FeCoO₃ in Pna2₁ | DFT (r2SCAN) | maximum local moment m_max: 3.68 μ_B
V₆Ge₂Si in P-62m | DFT (r2SCAN) | maximum local moment m_max: 1.38 μ_B | μ_0M_s: 0.20 T | absolute DOS spin polarization at EF: 24 %
ZnCa₂N₂ in I4/mmm | DFT-PBEsol | calculated band gap Eg: 0.66 eV [experiment: band gap 1.6 eV (crystalline ZnCa2N2, powder)]
RhNa₃Te₆ in R-3c | hybrid DFT (HSE06) | calculated band gap Eg: 0.79 eV
AlOCl in Pmmn | r²SCAN+D4 | volumetric mass density: 2.93 g/cc | energy relative to the most stable decomposition products: 6 meV/atom [experiment: density 2.6 g/cm³ (powder, X-ray density, X-ray diffraction)]
In3PS2 in P3m1, gap: HSE06, wavelength: 589, thickness: 500 | HSE06 (with PBE's spin-orbit coupling added) | calculated band gap indirectness with SOC (E_dir − Eg): 0.00 eV
tetragonal spinel V₂MnO₄ in I4₁/amd, double counting: following, kelvin: 1200 | PBEsol+DMFT at 1200 K, paramagnetic | gap in the paramagnetic DMFT spectral function: 0.6 eV | maximum persistent local magnetic moment along one axis in the paramagnetic state (DMFT): 4.8 μ_B | largest equal-time local moment ⟨m_z²⟩^(1/2) from dynamical mean-field theory (DMFT): 4.83 μ_B
BiScO3 in R-3 | r²SCAN+D4 | net magnetic moment μ: 0.00 μB/atom
BiLi₃F₆ in P-1 | hybrid DFT (HSE06) | calculated smallest valence-to-conduction band separation at the same k-point: 6.75 eV
Pb2ZrTiO6 in R3m | hybrid DFT (HSE06) | calculated smallest valence-to-conduction band separation at the same k-point: 3.94 eV | volumetric mass density: 8.03 g/cc | energy relative to the most stable decomposition products: 42 meV/atom
europium(II) metasilicate (EuSiO₃) in Pm-3m | DFT-PBE | maximum local moment m_max: 6.67 μ_B | μ_0M_s: 1.55 T | absolute DOS spin polarization at EF: 95 % | energy gain of the FM state over the most stable alternative spin configuration: 6 meV per magnetic atom
U₃BC₃ in P4/mmm | DFT (r2SCAN) | net magnetic moment μ: 0.00 μB/atom
Al2W3O12 in R32 | DFT (r2SCAN) | volumetric mass density: 5.30 g/cc | energy relative to the most stable decomposition products: 52 meV/atom | cohesive energy (E_coh): 6.39 eV per atom [experiment: Al2W3O12 (Pbcn): density 5080 kg/m³]
In₃Ni₅ in Cmcm | DFT (r2SCAN) | V/N: 14.3 Å³ per atom
Sb₈Te₃ in R-3m | DFT-PBE | volumetric mass density: 6.28 g/cc | energy relative to the most stable decomposition products: 2 meV/atom | cohesive energy (E_coh): 2.67 eV per atom | DOS at the Fermi level: 0.069 per eV per atom
NaInO2 in Fd-3m | DFT (r2SCAN) | net magnetic moment μ: 0.00 μB/atom
SnAuAg in R3m | DFT (r2SCAN) | volumetric mass density: 11.46 g/cc | average nearest-neighbor distance: 2.845 Å | a-axis lattice constant: 3.288 Å | lattice parameter c: 19.66 Å | average nearest-neighbor distance at the 12-coordinate Au site: 3.070 Å
rhombohedral tungsten disulfide, sheet, 2-layer slab | rev-vdW-DF2 | cleaving energy: 0.40 J/m^2
Al2PAs in R-3m | DFT-PBEsol (remark: without LO-TO splitting) | top zone-centre optical mode: 324 cm⁻¹
calcium bromide (CaBr₂) in Fm-3m | DFT (LDA) | V/N: 27.7 Å³ per atom [experiment: CaBr2 (Pnnm): volume 32.74 Å³/atom (diffraction)]
RbF₂ in I4/mmm | r²SCAN+rVV10 | energy relative to the most stable decomposition products: 39 meV/atom
antiperovskite Ti3InC in Pm-3m | DFT (r2SCAN) | V/N: 15.2 Å³ per atom
GeS2 in Ibam, +2.4% biaxial strain in the (001) plane, other dimensions held | r²SCAN+D3(BJ) | directional harmonic mean hole mass ⟨1/mh*⟩⁻¹: 2.095 m_0 | E_strained − E_unstrained: 1.921 meV/atom | mean biaxial stress (tension positive): 0.455 GPa
W3Ag in Cmmm | DFT-PBEsol | volumetric mass density: 17.21 g/cc | average nearest-neighbor distance: 2.713 Å | a-axis lattice constant: 3.176 Å | unit-cell edge length b: 4.399 Å | lattice parameter c: 9.107 Å | mean first-shell distance ⟨R⟩ for the W site: 2.879 Å
Ruddlesden-Popper barium orthostannate in I4/mmm | hybrid DFT (HSE06) | calculated band gap Eg: 4.46 eV
bromine (Br) in Cmcm | r²SCAN+rVV10 | net magnetic moment μ: 0.00 μB/atom
HgRb₂F₄ in P4/mmm | DFT (r2SCAN) | net magnetic moment μ: 0.00 μB/atom
CsCl-type RuZr | DFT-PBE | volumetric mass density: 9.14 g/cc | energy relative to the most stable decomposition products: -280 meV/atom | cohesive energy (E_coh): 7.13 eV per atom | DOS at the Fermi level: 0.27 per eV per atom
Al₂CdSeS₃ in R-3m | DFT (r2SCAN) | net magnetic moment μ: 0.00 μB/atom
ordered PbZr₀.₅Hf₀.₅O₃ in Cm | DFT-PBE | static dielectric constant: 50.8
cubic zinc telluride | PET-OMAD-S (machine-learned potential) | θD from the mean sound velocity: 221.5 K [experiment: Debye temperature 223 K (zincblende, from elastic constants, low-temperature limit)]
PtNi₂Si in Pmm2 | PET-OMat-S (machine-learned potential) | bulk modulus B: 210 GPa